Calculated properties

CaThSi₂O₇ in C2 by DFT (r2SCAN) -> E_form -3.4 eV per atom
CsZnGaF₆ in Imma by DFT (r2SCAN) -> hole mass along the a-axis 1.1 m₀, c-axis hole effective mass 4.7 m₀, hole effective mass along the b axis 6.0 m₀
HfZr₂Ti₅N₈ in R3m, point defect O_N (site 6 of 8), doped with 4.17% oxygen by OFR2 -> electronic density of states near the Fermi level (within about 0.4 eV) 0.399 states/eV per atom
Mn₂O₃ in Pbca by vdW-DF2 -> spin magnetic moment μ_S on the manganese atom 3.27 μB; vs experiment: ordered moment 3.3 μB (for Mn, 2 K, neutron powder diffraction)
YCuS₂ in Pnma by DFT (r2SCAN) -> electric field gradient (EFG) V_zz at yttrium nuclei -1.10 ×10²¹ V/m², η of the EFG at Y 0.41, electric field gradient (EFG) V_zz at copper nuclei -3.06 ×10²¹ V/m², η of the EFG at Cu 0.09, absolute value of eQV_zz/h at the copper nucleus 16.3 MHz, Cu NQR frequency ν_NQR (highest line) 8.15 MHz
Mg₂RuH₆ in Fm3̄m by hybrid DFT (HSE06) -> calculated E_g (direct) 4.419 eV
Mg₄Sn₂Bi in P2₁/m by DFT (r2SCAN) -> hyperbolic bandwidth 0.00 eV, interband ε_2 averaged over 800–2500 nm 50
C₂₂H₃₆F₈I₂N₂O₂ in P1̄ by r2SCAN+rVV10 shifted to the HSE06 gap -> n(589 nm) at 26° from the a axis 1.58, index of refraction at 589 nm for light polarized 5° from the c-axis 1.58, index of refraction at 589 nm along a principal axis tilted 32° from b 1.76